Simulation summary

Rb2YIO6 (space group R-3m) by r2SCAN shifted to the HSE06 gap => refractive index at 589 nm (E ⊥ c) 1.78, c-axis refractive index at 589 nm 1.82
Pb2HgSeS2 (space group C2/c) by MACE-MPA-0 (machine-learned potential) (remark: without LO-TO splitting) => highest Γ-point phonon frequency 225 cm^-1
Pu3O8 (space group Cmcm) by r2SCAN shifted to the HSE06 gap => theoretical offset of the absorption onset above the band gap 0.10 eV, photon energy hν at the 10 per micron onset of direct absorption 1.70 eV, α_direct at λ = 589 nm 31 per μm, ideal solar cell efficiency η (thickness L = 0.5 μm, direct absorption) 29.1 %
Cu2SnTe3 (space group Imm2) by r2SCAN+rVV10 => theoretical band-gap energy 0.00 eV
barium metastannate (space group R-3) by mBEEF => volume per atom 16.4 Å^3/atom [experiment: BaSnO3 (Pm-3m): volume 13.87 Å³/atom (diffraction)]
NbRhIrIn (space group I-4m2) by r²SCAN => plasma frequency 2.61 eV, rms electron group velocity at EF 3.44 ×10⁵ m/s, ρ0 × λ 29.3 ×10⁻¹⁶ Ω m², ħω_p,min 1.78 eV, largest principal value of ωp 3.77 eV, ρλ product along the best axis 16.5 ×10⁻¹⁶ Ω m²
Cs2SnCl4Br2 (space group I4/mmm) by HSE => a 7.728 Å, c-axis lattice parameter 10.65 Å
ScGaSi (space group C2/m) by r²SCAN => single-crystal elastic constant C44 73.6 GPa, single-crystal elastic constant C55 66.5 GPa, single-crystal elastic constant C66 49.2 GPa, single-crystal elastic constant C15 -10.2 GPa, single-crystal elastic constant C25 -10.6 GPa, single-crystal elastic constant C35 -8.2 GPa